Formula  Symmetry  System  Method  Remark  Result  experimental value
Sc₄Hf₃ZrN₈  R-3m  carbon-for-nitrogen substitution (next to 2 Hf, 3 Sc and 1 Zr), on 1 of 16 sublattice sites  r2SCAN  -  near-Fermi-level density of states (DOS, window half-width ≈ 0.4 eV) 0.208 states/eV per atom  -
Ba₃LuRu₂O₉  P6₃/mmc  -  r2SCAN  -  elastic constant C11 225 GPa; elastic constant C12 80.4 GPa; elastic constant C13 89.0 GPa; elastic constant C33 244 GPa; elastic constant C44 50.1 GPa  -
K2Co(C2O4)2·6H2O  P21/c  -  HSE06  -  theoretical bandgap energy 4.49 eV  -
Na4CuPoO6  C2/c  -  r2SCAN shifted to the HSE06 gap  -  refractive index n at 5° from [100] (λ = 589 nm) 1.94; n (E ∥ b, λ = 589 nm) 2.03; RI at 589 nm (close to the ab-plane normal) 2.11  -
Y₃Pt₄Ge₆  P2₁/m  Ge_Pt + Pt_Ge antisite pair, charge: 0  r2SCAN  -  energy cost of swapping two nearby atoms 1.02 eV  -
Nb3S4  P63/m  at 300 K  r2SCAN  metallic, and in good metals electrons carry most of the heat; the lattice part leaves out scattering by electrons, so may be too high  electronic part of the thermal conductivity at room temperature derived from the electrical resistivity via the W–F law 1.9 W m-1 K-1; phonon thermal conductivity (κph) 8.2 W m-1 K-1; lattice contribution to thermal conductivity in the isotopically pure limit 8.3 W m-1 K-1; lattice thermal conductivity at a grain size of 100 nm 5.4 W m-1 K-1; lattice thermal diffusivity 4.4 mm²/s; volumetric specific heat at constant volume 1.86 MJ/(m³ K); heat-capacity-weighted anharmonic linewidth (% of frequency) 0.74  -
VAu₃Al  P-1  -  r2SCAN  -  ρλ along the worst axis 39.0 ×10⁻¹⁶ Ω m²  -
Tl₃NbS₄  I-43m  -  r2SCAN shifted to the HSE06 gap+SOC  -  refractive index extrapolated to infinite wavelength 2.68; electronic dielectric constant 7.20; real refractive index (589 nm) 2.94; Abbe number Vd 7.6; direct absorption edge (α = 1 μm⁻¹) 2.99 eV; theoretical blueshift of the absorption onset from the bandgap 0.28 eV  -
K(NH₃)₂NH₂  C222₁  -  r2SCAN+rVV10  -  rms vibrational amplitude of potassium along a single axis at T = 0 K 0.066 Å; rms vibrational amplitude of nitrogen along a single axis at T = 0 K 0.087 Å; rms vibrational amplitude of hydrogen along a single axis at T = 0 K 0.165 Å  -
Pt₂InSn₂  P6₃/mmc  -  r2SCAN  -  shear modulus 38.7 GPa; Young's modulus 105 GPa; transverse contraction ratio 0.35; density ρ 11.5 g cm⁻³; bulk modulus 118 GPa; universal anisotropy index A^U 0.46  -
D03 LaMg₃(100)/cubic PtP₂(100) interface  -  -  r2SCAN+rVV10  -  shortest film–substrate distance 2.59 Å; interface dipole potential step ΔV -2.34 eV  -
HgZnNiF₆  P-31c  -  r2SCAN+U shifted to the HSE06 gap  -  refractive index extrapolated to infinite wavelength 1.62; electronic dielectric constant 2.61; real refractive index (589 nm) 1.64; optical anisotropy Δn in the long-wavelength limit 0.009; double refraction for 589 nm light 0.009; Abbe number Vd 38  -
cubic Sr2Si  Fm-3m  -  r2SCAN  -  bulk modulus 31 GPa  -
Ca₃La₂UP₆  C2/m  -  r2SCAN+rVV10  -  occupation n_3p per P atom 4.1; P 3p-band center vs. VBM (occupied states) -1.35 eV  -
LaMgPtAl  Amm2  -  r2SCAN  -  width of the photon-energy range with hyperbolic dispersion 0.00 eV; mean imaginary dielectric constant ε₂ due to interband transitions at wavelengths of 800 to 2500 nm 32  -
ZnGaAsS  Pca2₁  (010) slab, against: water  band alignment (HSE06, as a correction to r2SCAN+rVV10)  -  HSE06 driving force for photocatalytic H₂ evolution at pH 7 0.89 eV; depth of the valence band edge below the water oxidation level at pH 7 with the HSE06 hybrid functional 0.37 eV; minimum HSE06 band-edge margin of the lowest-energy surface for straddling the water redox potentials at neutral pH 0.37 eV  -
tetragonal chalcocite (Cu₂S)  -  -  HSE06  -  theoretical bandgap energy 1.74 eV  Cu2S (chalcocite, orthorhombic): band gap 1.2 eV (direct)
Pd2P2O7  C2/c  -  r2SCAN  without LO-TO splitting  top zone-centre optical mode 1180 cm-1  -
SrLaIn₄  Imm2  -  r2SCAN  metallic, and in good metals electrons carry most of the heat  ratio of bulk to shear moduli (K/G) 2.01; longitudinal sound velocity 3.50 km s⁻¹; shear wave velocity 1.91 km s⁻¹; Debye-averaged speed of sound 2.13 km s⁻¹; Debye temperature (ΘD) 206 K; theoretical minimum κL 0.43 W m-1 K-1  -
LaTi₂Ga₂  I4/mmm  -  PBEsol+SOC  -  near-Fermi-level density of states (DOS, window half-width ≈ 0.2 eV) 1.085 states/eV per atom; largest single-site spin moment (m_max) 0.633 μ_B; maximum absolute local orbital moment 0.015 μ_B  -
SiTe₂  Pna2₁  -  r2SCAN  -  net magnetic moment μ 0.00 μB/atom  -
Cr₂(PO₄)Br  P2₁/c  -  r2SCAN+U  -  occupation n_4p per Br atom 5.5; Br 4p-band center vs. VBM (occupied states) -2.91 eV  -
Mg2Si2PSb3  C2  -  LDA  -  electron band mass 0.23 m_0  -
Mg₂SiO₄  I-42d  at 1.5 gigapascals  LDA  -  cell volume per atom 10.4 A^3/atom  Mg2SiO4 (Pnma) at ambient pressure: volume 10.34 Å³/atom (diffraction)
RbAuBr₆  P-1  -  r2SCAN+rVV10  -  splitting of the top two valence bands 0.06 eV  -
Mg2Sn3  Imma  -  r2SCAN  -  occupation n_5s per Sn atom 1.7; barycentre of the filled part of the Sn 5s band referenced to the Fermi energy -7.13 eV; occupation n_5p per Sn atom 3.0; barycentre of the filled part of the Sn 5p band referenced to the Fermi energy -2.91 eV  -
GaN/a-Ge₀.₆Mg₀.₄O₁.₃₇N₀.₁₅ interface  -  -  r2SCAN with hybrid band edges  a learned potential made the glass  valence-band offset ΔEv (barrier for holes from GaN into Ge₀.₆Mg₀.₄O₁.₃₇N₀.₁₅) 1.318 eV  -
NaYMgWO₆  P2₁  at 300 kelvin  r2SCAN  -  phonon thermal conductivity in the a direction inside one 100 nm grain 3.1 W m-1 K-1; phonon thermal conductivity in the b direction inside one 100 nm grain 3.3 W m-1 K-1; κL ∥ c (within one 100 nm grain) 2.6 W m-1 K-1  -
Na2TlPS4  I-42m  -  PBEsol  doubtful  harmonic mean of the directional hole effective masses 0.735 m_0  -
PtN₂S₂  C2/m  -  r2SCAN+rVV10  -  formation enthalpy -0.27 eV/atom  -
Ca2ScRh5Si2  P4/mbm  -  r2SCAN  -  ε2^inter(0.5 eV) 77; ε2^inter(0.75 eV) 49; ε2^inter(1 eV) 28; ε2^inter(1.25 eV) 20; ε2^inter(1.5 eV) 18; ε2^inter(2 eV) 13  -
Sc₂CoRh₃Sn₂  Fmmm  uniaxial [100] strain of +3%  HSE12s  -  theoretical bandgap energy 0.00 eV  -